Computed values

## NH4F (P63mc)
the Bethe-Salpeter equation (on r²SCAN's bands) results
binding energy of the lowest singlet exciton by the Bethe-Salpeter equation: 2.111 eV
height of the first bright exciton above the lowest singlet: 116 meV
total oscillator strength of the first bright exciton: 1.99 per nm³
height of the lowest singlet exciton above the lowest triplet: 196.8 meV

## zinc-blende BP (F-43m), -1% uniaxial strain along [111]
PET-OMAD-S (machine-learned potential) results
volume: 11.4 Å³ per atom
experiment: unstrained BP (F-43m): volume 11.77 Å³/atom (diffraction)

## BeZnS2 (P-4m2)
RPBE results
energy of formation: -0.85 eV per atom

## tetragonal Mo2LaRbO8 (No. 126)
r2SCAN results
energy of formation: -2.63 eV per atom

## H6Si2O (P21)
r²SCAN+D4 results
density: 1.24 g/cm³
energy above competing phases: 54 meV/atom

## triclinic TaHgI2Br5 (No. 1)
HSE06 results
theoretical least direct gap: 2.63 eV

## tetragonal Lu2Ba3O5Cl2 (No. 139)
r2SCAN results
density: 6.46 g/cm³
cohesive energy: 5.98 eV/atom

## orthorhombic TiAsTe (No. 71)
phonons alone in r²SCAN, at 300 K results
mean free path of electrons at 300 K: 22.1 nm

## LiPt3B (P-62m)
r2SCAN results
energy of formation: -0.55 eV per atom

## orthorhombic SnCsBr2Cl (No. 62)
HSE06 results
theoretical least direct gap: 1.29 eV
theoretical band gap with spin-orbit coupling: 1.02 eV
experiment: SnCsBr2Cl (alloy, Pm-3m): band gap 2.1 eV (diffuse reflectance)

## monoclinic EuO2H2I (No. 11)
PBEsol with Hubbard-I f levels results
theoretical gap in the Hubbard-I limit, where it is zero or a 4f level sets it: 2.2 eV

## orthorhombic ordered Ta0.5Nb0.5W (No. 47), same cell size and shape as TaW2Mo
PBEsol results
mean distance to the nearest neighbour: 2.743 Å
mean distance from the Nb site to its 8 nearest neighbours: 2.750 Å